[GGA-PBEsol] ZnHgIn8Sb8Se2 (space group Cm): volume = 33.0 A^3/atom
[r2SCAN+rVV10] AgNb2F12 (space group P-1): volume = 13.9 A^3/atom
[rVV10] W2SnS5Te (space group Cm): volume = 22.5 A^3/atom
[r2SCAN+U] Sr4CaYCu4Co2O14 (space group C2/m): volume = 12.8 A^3/atom
[r2SCAN+rVV10] SrCaSe2 (space group P4/mmm): volume = 28.2 A^3/atom
[HSEsol] Ba2IrBiO6 (space group P-1): volume = 14.8 A^3/atom
[r²SCAN] MgAl2GeO6 (space group C2/c): volume = 11.2 A^3/atom
[DFT-LDA] Mg4IrNiIn2 (space group P-6m2): volume = 18.1 A^3/atom
[r2SCAN+rVV10] UNpBr6 (space group C2/m): volume = 36.2 A^3/atom
[DFT-LDA] trinickel silicide (space group Pm-3m), biaxially strained by +2% in the (110) plane: volume = 10.4 A^3/atom
[rigid-ion Morse (force field)] MgO (space group Fm-3m), +3.6% biaxial strain in the (110) plane: volume = 10.0 A^3/atom; vs measured: unstrained MgO (Fm-3m): volume = 9.33 Å³/atom (diffraction)
[PET-MAD-S 1.6 (machine-learned potential)] Ta5W4 (space group P-3m1): volume = 17.0 A^3/atom
[r2SCAN+U+rVV10] FeTaO4 (space group C2/m): volume = 12.7 A^3/atom
[MACE-MPA-0 (machine-learned potential)] Ru2Ga2Ge (space group P-3m1): volume = 16.1 A^3/atom
[r2SCAN+U] Cu3WO5 (space group Aem2): volume = 13.3 A^3/atom
[AM05] Be5Pt (space group F-43m), biaxially strained by -3.6% in the (001) plane: volume = 8.2 A^3/atom
[r2SCAN+rVV10] PdSnSe4 (space group C2/m): volume = 23.4 A^3/atom
[PET-OMat-S (machine-learned potential)] MnNi5Ga6 (space group Immm), +1% biaxial strain in the (001) plane (remark: not the ground state): volume = 12.6 A^3/atom
[PET-MAD-S 1.6 (machine-learned potential)] BaSiO3 (space group R-3m), -1.5% uniaxial strain along [1-100]: volume = 11.8 A^3/atom
[r²SCAN] Ag8SF6 (space group R-3): volume = 15.9 A^3/atom
[rVV10] SiCl2F3I (space group Cmce), under an applied pressure of 0.5 GPa: volume = 21.6 A^3/atom
[r²SCAN] Y4Rh2IrCu (space group P4/mmm): volume = 20.1 A^3/atom
[r²SCAN] Y3Se3S (space group I4132): volume = 26.2 A^3/atom
[GGA-PBEsol] tungsten (space group Fm-3m): volume = 15.9 A^3/atom; vs measured: W (Im-3m): volume = 15.85 Å³/atom (298 K, diffraction)
[PET-MAD-S 1.6 (machine-learned potential)] Hf3Ti3Te4Se2 (space group R32), m/n superlattice, m = 2, n = 2: volume = 21.0 A^3/atom
[HSE] KBaMo6S6 (space group P-6): volume = 20.8 A^3/atom
[r2SCAN+rVV10] Tl2AgBaBr5 (space group Cmc21): volume = 31.9 A^3/atom
[PET-OMat-S (machine-learned potential)] TiCuAu (space group P6/mmm), m/n superlattice, m = 1, n = 1: volume = 15.5 A^3/atom
[PET-MAD-S 1.6 (machine-learned potential)] Ag4Zn (space group Immm): volume = 16.7 A^3/atom
[r²SCAN] PtGaGe (space group Pnma): volume = 16.6 A^3/atom
[r²SCAN] Pd2NiSi6 (space group P-3m1): volume = 15.0 A^3/atom
[r²SCAN] Rb3Au3Sb2 (space group R-3m): volume = 33.7 A^3/atom; vs measured: volume = 32.49 Å³/atom (diffraction)